FrRbS2 in Imm2, orthorhombic
functional: r²SCAN+rVV10
heat of formation: -1.06 eV/atom

Ta2Mo in P4/mmm, tetragonal
functional: DFT-r2SCAN
heat of formation: -0.14 eV/atom

B2 CsBr
functional: B3LYP
heat of formation: -1.96 eV/atom
measured: formation enthalpy = -405.8 kJ/mol (298 K)

HfH2Te in R3m
functional: DFT-r2SCAN
heat of formation: -0.59 eV/atom

ordered W0.25Mo0.75N in Pmm2, orthorhombic
functional: MACE-MPA-0 (machine-learned potential)
heat of formation: -0.36 eV/atom

Sr6Ag5Sn in Cmmm, orthorhombic
functional: DFT-r2SCAN
heat of formation: -0.33 eV/atom

La2MgIn in Fm-3m, cubic
functional: DFT-r2SCAN
heat of formation: -0.41 eV/atom

Al2(Se2O5)(SeO3)2 in Pc, monoclinic
functional: DFT-r2SCAN
heat of formation: -1.52 eV/atom

BaInAs in Pnma, orthorhombic
functional: r²SCAN+rVV10
heat of formation: -1.01 eV/atom

KAgGeF6 in P312, trigonal
functional: r²SCAN+rVV10
heat of formation: -2.52 eV/atom

RbCa2Mo2ReO12 in C2/c
functional: DFT-r2SCAN
heat of formation: -2.49 eV/atom

Sr8Zr7VO24 in P-1, triclinic
functional: r²SCAN0
heat of formation: -3.57 eV/atom

KAsSe2 in Cc
functional: vdW-DF-cx
heat of formation: -0.59 eV/atom

monoclinic GaTe in C2/m, monoclinic
functional: rVV10
heat of formation: -0.33 eV/atom
measured: formation enthalpy = -78.8 kJ/mol (298 K, calorimetry)

SrLaCuRuO6 in Pc, monoclinic
functional: r²SCAN+U
heat of formation: -2.27 eV/atom

Mg2FeScMo2O8 in Pmma, orthorhombic
functional: DFT-HSE06
heat of formation: -2.38 eV/atom

Li5TaO5 in C2/m, monoclinic
functional: r²SCAN+D3(BJ)-ATM
heat of formation: -2.56 eV/atom

NaMgAu in Pnma, orthorhombic
functional: DFT-r2SCAN
heat of formation: -0.38 eV/atom

CaLa2HfAs4 in P2/m, monoclinic
functional: r²SCAN+rVV10
heat of formation: -1.52 eV/atom

Sr2InRuO6 in C2/m, monoclinic
functional: DFT-r2SCAN
heat of formation: -2.22 eV/atom

pyrochlore Y2Ti2O7
functional: DFT-HSE06
heat of formation: -3.51 eV/atom
measured: formation enthalpy = -3870 kJ/mol (powder, 298.15 K, oxide melt solution calorimetry)

In2USe3 in C2/m, monoclinic
functional: r²SCAN+rVV10
heat of formation: -0.90 eV/atom

MgCu5 in Cmmm, orthorhombic
functional: DFT-r2SCAN
heat of formation: -0.01 eV/atom

In4Al2NAs5 in Pm, monoclinic
functional: MACE-MPA-0 (machine-learned potential)
heat of formation: -0.20 eV/atom

HfNbSi2As2 in P4mm, tetragonal
functional: MS1
heat of formation: -0.61 eV/atom

FeIr3 in Pmmm, orthorhombic
functional: DFT-r2SCAN
heat of formation: -0.06 eV/atom

Sr3Pd7Zn2 in R-3m
functional: DFT-r2SCAN
heat of formation: -0.67 eV/atom

RbZn2Br5 in C2, monoclinic
functional: DFT-PBEsol
heat of formation: -1.23 eV/atom

La8NiIr3Au4 in R-3m, rhombohedral
functional: DFT-r2SCAN
heat of formation: -0.77 eV/atom

Hf2SnSe5Te in Cm, monoclinic
functional: r²SCAN+rVV10+SOC
heat of formation: -1.07 eV/atom

PuTe in Pm-3m, cubic
functional: r²SCAN+rVV10
heat of formation: -1.42 eV/atom

NiPt5Ga2 in Pbam, orthorhombic
functional: DFT-r2SCAN
heat of formation: -0.46 eV/atom